First-principles data

We ran HSE06 on YNiF5 [C2/c] and found that its calculated min. direct gap is 6.41 eV. We ran PET-OMat-S (machine-learned potential) on tetragonal yttrium disilicide (+1% biaxial strain parallel to (001)) and found that its softest optical mode frequency at q = 0 (negative if unstable) is 97.39 cm^-1. When Ag1 Ca1 F6 Sc1 [P42nm] is calculated with r2SCAN (remark: signs depend on the cell's orientation), the Pockels tensor component r33 is 0.46 pm/V, the Pockels tensor component r51 is -0.13 pm/V and the Pockels tensor component r13 is -0.02 pm/V. When Al3 Co1 O6 [R3] is calculated with r2SCAN+U, the mean on-site force constant Φii of Co is 521 N/m, the mean on-site force constant Φii of Al is 332 N/m and the mean on-site force constant Φii of O is 307 N/m. When Ba6La2Al4O15 [P2/c] is calculated with r2SCAN, the Vzz at the La nucleus is -11.7 ×10²¹ V/m², the asymmetry parameter of the electric field gradient at La is 0.16, the magnitude of e²qQ/h at the La site is 58.1 MHz and the highest zero-field quadrupole resonance frequency of the La nuclei is 12.4 MHz. When CsHfAsSe [P21/m] is calculated with HSE06, the calculated E_gap is 0.82 eV. When Ti1 W7 [P4/mmm] is calculated with r2SCAN, the ħω_max is 39 meV. When Al3 In2 Rh1 Y3 [P-62m] is calculated with r2SCAN, the bulk elastic modulus is 84 GPa. We ran r2SCAN+rVV10 on Ag1 Al1 Cr4 Te8 [F-43m] and found that its elastic stiffness constant C11 is 84.5 GPa, its elastic stiffness constant C12 is 46.7 GPa and its elastic stiffness constant C44 is 29.6 GPa. When Fe4 Se1 Te3 [Cmm2] is calculated with r2SCAN+rVV10, the effective mass of electrons is 2.50 m0. When O8 Rb1 Se2 Y1 [P-3] is calculated with r2SCAN, the density of states effective mass for electrons is 0.63 m0, the effective DOS Nc (T = 300 K) is 1.2e+19 per cm³, the energy difference between the first and second conduction bands is 1.13 eV, the effective mass (holes) is 11 m0, the mdh* is 19 m0 and the effective valence band density of states (300 K) is 2e+21 per cm³. We ran r2SCAN on Ga3 Sr1 Zn1 [I-4m2] and found that its Fermi-level density of states is 0.24 per eV per atom. When CaPd9Sn2 [P4/mmm] is calculated with r2SCAN, the Vzz at the Ca nucleus is 0.32 ×10²¹ V/m², the asymmetry parameter of the electric field gradient at Ca is 0.00, the magnitude of e²qQ/h at the Ca site is 0.319 MHz, the highest zero-field quadrupole resonance frequency of the Ca nuclei is 0.068 MHz, the Vzz at the Sn nucleus is -1.91 ×10²¹ V/m² and the asymmetry parameter of the electric field gradient at Sn is 0.00. We ran rVV10 on a free-standing 2D crystal of Ni2 P1 Te2 [P63/mmc] (N = 3 layers) and found that its cleaving energy is 0.50 J m⁻². When holes in Na3VO3S [R3c] is calculated with r2SCAN + SOC (remark: The holes are so heavy that they may hop rather than move in bands, which the calculation assumes), the thermopower at 900 K for a doping level of 1e+18 cm⁻³ is 852 uV/K, the thermopower at 900 K for a doping level of 1e+19 cm⁻³ is 654 uV/K, the thermopower at 900 K for a doping level of 1e+20 cm⁻³ is 455 uV/K and the thermopower at 900 K for a doping level of 1e+21 cm⁻³ is 256 uV/K. We ran mBEEF on N6 Ti4 V1 Zr1 [P1] and found that its D(E) averaged from about 0.4 eV below to about 0.4 eV above EF is 0.431 states/eV per atom. We ran r2SCAN on Mo2 Nb1 Ta2 Ti4 [P-1] and found that its elastic stiffness constant C11 is 243 GPa, its elastic stiffness constant C12 is 134 GPa, its elastic stiffness constant C13 is 126 GPa, its elastic stiffness constant C22 is 237 GPa, its elastic stiffness constant C23 is 123 GPa and its elastic stiffness constant C33 is 244 GPa. We ran HSE06 on N on S's site in perovskite CaZrS3 [Pnma] (site 4c at 0.46 0.25 0.63) and found that its (+3/-1) CTL above the VBM is 0.55 eV and its (+3/-1) CTL below the CBM is 1.48 eV. When Ag5 In1 Mg7 [Imm2] is calculated with r2SCAN, the imaginary dielectric function ε2 (interband only) at 3 eV is 4.6 and the imaginary dielectric function ε2 (interband only) at 5 eV is 2.0. When Ga migration by the interstitial mechanism in InP (zinc-blende, charge +1) is calculated with CCSD(T) embedded in RPA+ (remark: The region's orbitals weren't clearly set apart from the rest in both structures, so the two regions may not be alike), the ΔEm for three-dimensional migration is 1.08 eV. We ran r2SCAN on Al2 Cu1 Ir2 Ni1 Ti2 [P-4m2] and found that its average volume of titanium atoms by Bader partitioning is 9.0 Å^3, its average volume of nickel atoms by Bader partitioning is 14.1 Å^3, its average volume of iridium atoms by Bader partitioning is 26.0 Å^3, its average volume of copper atoms by Bader partitioning is 13.8 Å^3 and its average volume of aluminum atoms by Bader partitioning is 5.9 Å^3. When Ca2 Hf7 O16 [R-3] is calculated with derived from the RPA on formation and cohesion (on r2SCAN's orbitals), the random-phase approximation (RPA) formation energy E_f normalized per O atom is -5.82 eV. When a (3 1 1) slab of Ba1 La2 O4 [Fd-3m] is calculated with r2SCAN, the surface energy is 0.83 J m⁻². When Al3 Co4 Ga1 [Im-3m] is calculated with r2SCAN, the charge-current spin polarization Pj (majority spin positive) is 0.00 %, the lowest Drude plasma frequency in any crystal direction is 4.25 eV, the highest Drude plasma frequency along any direction is 4.25 eV, the ρλ product is 19.1 10⁻¹⁶ Ω m², the ρλ along the best axis is 19.1 10⁻¹⁶ Ω m² and the resistivity scaling figure of merit ρ0 × λ (worst axis) is 19.1 10⁻¹⁶ Ω m². We ran r2SCAN+U on Cu17Mg7O24 [Pmm2] and found that its average volume of copper atoms by Bader partitioning is 9.5 Å^3, its average volume of magnesium atoms by Bader partitioning is 4.6 Å^3 and its average volume of oxygen atoms by Bader partitioning is 11.8 Å^3. We ran r2SCAN+rVV10 with HSE06 band edges on R-3m RbYS2 (10-14) on top of P63mc beryllium oxide (10-10) and found that its valence-band offset (RbYS2 minus BeO) is 2.50 eV and its conduction-band offset (RbYS2 minus BeO) is -3.87 eV. We ran r2SCAN-L on Au6 Cr1 In1 [P4/mmm] (magnetic moments reversed on every other (001) plane) and found that its D(E) averaged from about 0.4 eV below to about 0.4 eV above EF is 0.360 states/eV per atom and its highest spin moment of any atom is 3.829 Bohr magnetons. When Pmc21 AlGaN2(010) [wurtzite (10-10)] on C2/m As2Te3(100) is calculated with r2SCAN+rVV10 with HSE06 band edges, the valence-band offset (AlGaN2 minus As2Te3) is -1.46 eV and the conduction-band offset (AlGaN2 minus As2Te3) is 2.26 eV. When Pnnm PtGe2(010) on P21/c HfO2(11-1) is calculated with r2SCAN+rVV10 with HSE06 band edges (remark: this method failed a lab check: a barrier's change between two metals on one substrate), the Schottky barrier height for electrons is 2.04 eV and the Schottky barrier height for holes is 3.62 eV. When Mn1 O2 S2 Sr2 Zn1 [P3m1] (calculated at 300 K) is calculated with r2SCAN, the phonon frequency below which 50% of the heat is carried is 57 cm^-1 and the phonon frequency below which 90% of the heat is carried is 136 cm^-1. We ran r2SCAN+U on ferric vanadate [I41md] and found that its max. atomic moment is 3.93 Bohr magnetons, its μ0M is 0.00 T and its ferromagnetic stabilization energy relative to the lowest competing magnetic order is -71 meV per magnetic atom. As measured, FeVO4 (P-1) has an ordered moment of 4.51 μB (for Fe, the largest of three sites, along the ellipse's major axis, at 2 K, by neutron diffraction). We ran r2SCAN on Eu1 In1 Pd1 [Pnma] and found that its mean Bader effective charge QB of Eu is 1.27 e, its mean Bader effective charge QB of Pd is -1.19 e and its mean Bader effective charge QB of In is -0.08 e.